GeZr2S3Se3 (P3m1), +1.5% biaxial strain in the (10-10) plane; vdW-DF2 (remark: without LO-TO splitting); maximum zone-center phonon frequency (no LO-TO splitting) 296 cm^-1
Al₂As₄Ba₃ (Pnma); HSEsol (remark: without LO-TO splitting); maximum zone-center phonon frequency (no LO-TO splitting) 382 cm^-1
Ag6TaNbS8 (P-4m2); r2SCAN+rVV10 (remark: without LO-TO splitting); maximum zone-center phonon frequency (no LO-TO splitting) 397 cm^-1
CdHgSSe (P3m1); r2SCAN (remark: without LO-TO splitting); maximum zone-center phonon frequency (no LO-TO splitting) 256 cm^-1
Ba2Er2O5 (C2/m); MACE-MPA-0 (machine-learned potential) (remark: without LO-TO splitting); maximum zone-center phonon frequency (no LO-TO splitting) 500 cm^-1
perovskite O₃TiY; LAK (remark: without LO-TO splitting); maximum zone-center phonon frequency (no LO-TO splitting) 611 cm^-1; vs experimental value: highest zone-centre phonon 650 cm⁻¹ (single crystal, 80 K, polarized Raman scattering)
NiRhW₂ (Pmm2); MACE-MPA-0 (machine-learned potential) (remark: without LO-TO splitting); maximum zone-center phonon frequency (no LO-TO splitting) 193 cm^-1
Heusler InPd₂Sc; r2SCAN (remark: without LO-TO splitting); maximum zone-center phonon frequency (no LO-TO splitting) 211 cm^-1